Task: estimate the r²SCAN result for Ba2LuO6Ru (Fm-3m).
Answer: largest spin moment within a sphere 1.56 μB
Experiment gives Ba2LuO6Ru (Fm-3m) an ordered moment of 2.06 μB (powder, for Ru, neutron diffraction).

Task: estimate the r²SCAN result for TiYZn2 (P4/mmm).
Answer: largest spin moment within a sphere 0.78 μB

Task: estimate the r²SCAN+rVV10 result for CrNiTe2 (P21/c).
Answer: largest spin moment within a sphere 3.10 μB and best other order less best altermagnet -89 meV per magnetic atom

Task: estimate the r²SCAN result for GaNiPt6 (P4/mmm).
Answer: largest spin moment within a sphere 1.23 μB

Task: estimate the r²SCAN result for Ga2O9Sr3Ta (P-3m1).
Answer: largest spin moment within a sphere 0.26 μB

Q: What does r²SCAN give for Co6Ga12La (R-3m)?
A: The largest spin moment within a sphere is 0.68 μB.

Q: What does r²SCAN give for Al2CoFe (P4/mmm)?
A: The largest spin moment within a sphere is 2.10 μB.

Task: estimate the r²SCAN+U result for Ba2CeFe2O6 (R-3m).
Answer: largest spin moment within a sphere 3.21 μB